AuCa2ClO2 (R-3m), +1% biaxial strain in the (0001) plane
functional: r2SCAN
cell volume per atom: 19.1 Å3/atom

FeHf3Mn2Sb6 (P-31m)
functional: HSE06
cell volume per atom: 23.7 Å3/atom

MgSe (R3m)
functional: r2SCAN
cell volume per atom: 26.3 Å3/atom

HfTiAgCu (P4mm)
functional: r2SCAN
cell volume per atom: 16.8 Å3/atom

CaCu4Mg2 (I4/mcm)
functional: r2SCAN
cell volume per atom: 17.2 Å3/atom

Ru3CoCu6Al2 (Cm), +4.5% uniaxial strain along [010]
functional: PBEsol
cell volume per atom: 12.3 Å3/atom

LiNbO3-type MgO3Ti (R3c), -2% biaxial strain in the (0001) plane
functional: rigid-ion Morse (force field)
cell volume per atom: 10.0 Å3/atom
experimental value: unstrained MgO3Ti (R-3): volume 10.25 Å³/atom (diffraction)

K3SSbSe3 (R3c)
functional: r2SCAN+rVV10
cell volume per atom: 30.7 Å3/atom

AlAu4YZn2 (R-3m)
functional: r2SCAN
cell volume per atom: 18.1 Å3/atom

PtTe (P63/mmc)
functional: LDA
cell volume per atom: 20.9 Å3/atom
experimental value: volume 19.93 Å³/atom (diffraction)

Sc4Pd2Ga (R-3m)
functional: r2SCAN
cell volume per atom: 19.9 Å3/atom

half-Heusler BiLiMg (F-43m)
functional: r2SCAN+rVV10
cell volume per atom: 25.6 Å3/atom

Br4Tl (C2/m)
functional: r2SCAN+rVV10
cell volume per atom: 37.8 Å3/atom

Pd4Ru2Sc3Zr3 (I4/mmm)
functional: SevenNet-l3i5 (machine-learned potential)
cell volume per atom: 18.2 Å3/atom

AuIn2La3Mg3 (P-62m)
functional: r2SCAN
cell volume per atom: 27.7 Å3/atom

Hg3S2Te (Cc)
functional: r2SCAN+rVV10
cell volume per atom: 28.4 Å3/atom